First-principles data

| Crystal | Symmetry | System | Theory | Remark | Result | observed |
|---|---|---|---|---|---|---|
| Be4H7Br | Pmn2_1 | - | DFT (r2SCAN) | - | average Bader charge of Be 1.67 e; average Bader charge of H -0.84 e; average Bader charge of Br -0.82 e | - |
| TiPt5Ga | P4/mmm | (100) face, terminated by a half-occupied layer of TiPt2, with Pt3Ga beneath | DFT (r2SCAN) | - | Δz of surface Ti (positive away from the slab center) -0.35 Å; Δz of surface Pt (positive away from the slab center) 0.03 Å | - |
| MnSO3·3H2O | P212121 | - | hybrid DFT (HSE06) | - | calculated minimum direct energy gap 6.07 eV | - |
| Zn4In2O7 | P6_3/mmc | - | DFT (r2SCAN) | - | shear modulus μ 48.0 GPa; Young's modulus 130 GPa; Poisson ratio 0.36; mass per unit volume 6.11 g/cc; modulus of hydrostatic compression 150 GPa; elastic anisotropy index Aᵁ 0.30 | - |
| Zr3Zn3Ga | Imm2 | - | DFT (r2SCAN) | - | volume scaling exponent of the magnetic moment 4.12; modulus of hydrostatic compression 113 GPa | - |
| V12FeCo3 | Pmmm | - | DFT (r2SCAN) | - | heat of formation -0.14 eV/atom | - |
| MnOF | Imma | - | r²SCAN+U | - | electron effective mass m* 0.91 mₑ | - |
| SrLa12Co6 | Im-3 | - | r²SCAN + SOC | - | m_orb(La) for M ∥ b -0.002 μ_B; orbital moment of Sr for a-axis magnetisation 0.002 μ_B; orbital moment of La for a-axis magnetisation -0.003 μ_B | - |
| KCrF3 | P4/mmm | - | r²SCAN+U | - | Néel temperature 57 K; MFA critical temperature T_c 91 K; Weiss temperature -79 K; energy width of the spin-wave spectrum 12 meV; maximum magnon velocity 6.9 km s⁻¹; velocity of the slowest spin waves 2.9 km s⁻¹ | KCrF3 (C2/m): Néel temperature = 79.5 K (where incommensurate order sets in, from the heat capacity, on a polycrystal); KCrF3 (I4/mcm): Curie-Weiss temperature = 0 K (fitted 85-350 K) |
| a-Ta0.74Al0.26O2.24 | - | - | r²SCAN+rVV10 | a learned potential made the glass | mass density ρ_m 6.723 g/cc; Young's modulus 91.802 GPa; average coordination number of the cations 5.293; mean bond length ⟨d⟩ 1.917 Å; formation energy relative to the pure elements -3.052 eV/atom | - |
| Ti4NbSiSb2 | I4/mcm | - | DFT (r2SCAN) | - | K_0 139 GPa | - |
| CaMg2Ga4 | C2/c | - | DFT (r2SCAN) | - | average formation energy E_f for a vacancy set 1.05 eV | - |
| Cs2Ba3Cu2Sb2S10 | C2/m | P on S's site, site 8j at 0.06 0.14 0.74, in the growth that favours it most | r²SCAN+rVV10 with HSE06 band edges | - | defect formation energy at the valence band maximum (q = +1) 1.71 eV; defect formation energy at the valence band maximum (q = 0) 2.18 eV; defect formation energy at the valence band maximum (q = -1) 3.59 eV; defect formation energy at the valence band maximum (q = -2) 5.15 eV; defect formation energy at the valence band maximum (q = -3) 6.88 eV | - |
| ScCrO3 (scandium chromite) | R-3 | (11-20) face, on: cation | DFT (r2SCAN) | with the H2O split | H2O adsorption energy at a metal or metalloid cation site -2.45 eV; ΔΔE_ads(H2O − NH3) at a metal/metalloid ion site -0.78 eV | - |
| Cd2Sn2SbP3 | C2 | Li on Cd's site | DD-RSH-CAM | - | (0/−) acceptor level above the valence band 0.03 eV; (0/−) acceptor level below the conduction band 0.76 eV | - |
| Li4In3RhO8 | R-3m | - | DFT (r2SCAN) | - | number of electrons in occupied 2p states per O atom 5.0; barycentre of the filled part of the O 2p band referenced to the valence band edge E_v -3.11 eV | - |
| In2AlPAs2 | P-3m1 | - | PET-OMAD-S (machine-learned potential) | - | heat of formation -0.10 eV/atom | - |
| monoclinic LiErO2 | - | T = 300 K | DFT (r2SCAN) | - | upper cut-off frequency enclosing 50% of the integrated spectral thermal conductivity κ(ω) 55 cm⁻¹; upper cut-off frequency enclosing 90% of the integrated spectral thermal conductivity κ(ω) 178 cm⁻¹ | - |
| LiAs | P21/c | electrons | HSE06 + SOC | - | S at carrier concentration 1e+18 cm⁻³ and T = 600 K -582 μV/K; S at carrier concentration 1e+19 cm⁻³ and T = 600 K -385 μV/K; S at carrier concentration 1e+20 cm⁻³ and T = 600 K -201 μV/K; S at carrier concentration 1e+21 cm⁻³ and T = 600 K -82 μV/K | - |
| Li2SnTeO6 | Pnn2 | - | DFT (r2SCAN) | - | effective mass of holes in the c direction 1.3 mₑ; m_h* along a 5.2 mₑ; m*_h,b 9.0 mₑ | - |
| Cs2BiSb2 | Fmmm | - | r²SCAN shifted to the HSE06 gap + SOC | - | n (E ∥ a, λ = 589 nm) 3.50; b-axis refractive index at 589 nm 2.45; n_c(589 nm) 3.46 | - |
| Y5Sc4Ga4 | I4/m | - | DFT (r2SCAN) | - | number of electrons per f.u. not assigned to any atom 0.40 | - |
| sanbornite (barium disilicate) | - | - | DFT (r2SCAN) | - | temperature coefficient of the conduction band edge at room temperature (fixed lattice) -0.43 meV/K; conduction band edge shift due to zero-point motion in a fixed cell -217 meV; fixed-lattice ΔE_CBM(300 K) -294 meV | - |
| Sc10Sn3As3 | P-62m | - | DFT (r2SCAN) | - | heat of formation -0.95 eV/atom | - |